Calculated properties

Cd2Ni3O5 [R-3m]
functional: r²SCAN+U
remark: the magnetic order is undecided
maximum local moment m_max: 1.68 μ_B
saturation magnetization: 0.22 T
lowest energy among non-FM spin configurations, referenced to FM: -66 meV per magnetic atom

orthorhombic barium strontium chromium fluoride (BaSrCrF6) [Pmmm]
functional: HSE06 hybrid DFT
maximum local moment m_max: 2.91 μ_B
saturation magnetization: 0.00 T
lowest energy among non-FM spin configurations, referenced to FM: -29 meV per magnetic atom

Ba2CoWO6 [Fm-3m]
functional: r²SCAN+U
maximum local moment m_max: 2.65 μ_B
saturation magnetization: 0.00 T
lowest energy among non-FM spin configurations, referenced to FM: -7 meV per magnetic atom
experiment: ordered moment = 2 μB (cubic double perovskite, rock-salt ordered, powder, for Co, 2 K, neutron diffraction), saturation moment per atom = 0.21 μB (in a saturating field, 1.6 K, pulsed-field magnetization)

NiScO3 [R3]
functional: r²SCAN+U
maximum local moment m_max: 1.57 μ_B
saturation magnetization: 0.23 T
lowest energy among non-FM spin configurations, referenced to FM: 12 meV per magnetic atom

tetragonal strontium europium ruthenium phosphide (SrEuRu4P4) [P4/mmm]
functional: r2SCAN meta-GGA
maximum local moment m_max: 6.79 μ_B
saturation magnetization: 0.44 T
Fermi-level spin polarization magnitude: 14 %
lowest energy among non-FM spin configurations, referenced to FM: 3 meV per magnetic atom

CoFe3Mo4O16 [Cm]
functional: r²SCAN+U
remark: the magnetic order is undecided
maximum local moment m_max: 3.45 μ_B
saturation magnetization: 0.00 T
lowest energy among non-FM spin configurations, referenced to FM: 0.0 meV per magnetic atom

trigonal Rb2Fe3Si2O9 [P-3m1]
functional: r2SCAN meta-GGA
remark: the magnetic order is undecided
maximum local moment m_max: 3.64 μ_B
lowest energy among non-FM spin configurations, referenced to FM: -55 meV per magnetic atom

orthorhombic sodium chromium arsenide (Na2CrAs) [Cmcm]
functional: r²SCAN+rVV10
maximum local moment m_max: 3.62 μ_B
saturation magnetization: 0.00 T
lowest energy among non-FM spin configurations, referenced to FM: -242 meV per magnetic atom

rhombohedral potassium copper zinc fluoride (KCuZnF6) [R-3m]
functional: r2SCAN meta-GGA
maximum local moment m_max: 1.17 μ_B
saturation magnetization: 0.00 T
lowest energy among non-FM spin configurations, referenced to FM: -48 meV per magnetic atom

orthorhombic RuOCl2 [Immm]
functional: r²SCAN+rVV10
maximum local moment m_max: 0.56 μ_B
saturation magnetization: 0.00 T

triclinic Ni6Sb2O11 [P-1]
functional: r²SCAN+U
maximum local moment m_max: 1.66 μ_B
saturation magnetization: 0.00 T
lowest energy among non-FM spin configurations, referenced to FM: -50 meV per magnetic atom

cubic manganese platinum antimonide (Mn5Pt4Sb4) [P-43m]
functional: DFT (PBE)
maximum local moment m_max: 3.88 μ_B
saturation magnetization: 0.61 T
Fermi-level spin polarization magnitude: 74 %
lowest energy among non-FM spin configurations, referenced to FM: -83 meV per magnetic atom

monoclinic FeGa4As4Se [Cm]
functional: r²SCAN+rVV10
maximum local moment m_max: 3.23 μ_B
saturation magnetization: 0.00 T
lowest energy among non-FM spin configurations, referenced to FM: -97.6 meV per magnetic atom

CaBe2Ge2-type GdIr2Si2
functional: r2SCAN meta-GGA
maximum local moment m_max: 7.09 μ_B
saturation magnetization: 0.00 T
Fermi-level spin polarization magnitude: 0.0 %
lowest energy among non-FM spin configurations, referenced to FM: -7 meV per magnetic atom

rhombohedral lithium molybdenum nitride (LiMoN2) [R3m]
functional: r2SCAN meta-GGA
remark: the magnetic order is undecided
maximum local moment m_max: 0.10 μ_B
saturation magnetization: 0.08 T
Fermi-level spin polarization magnitude: 29 %
lowest energy among non-FM spin configurations, referenced to FM: 3 meV per magnetic atom

monoclinic manganese fluoride (MnF3) [C2/c]
functional: HSE06 hybrid DFT
maximum local moment m_max: 3.27 μ_B
saturation magnetization: 0.85 T
lowest energy among non-FM spin configurations, referenced to FM: 0.0 meV per magnetic atom
experiment: ordered moment = 4 μB (monoclinic, for Mn, neutron diffraction)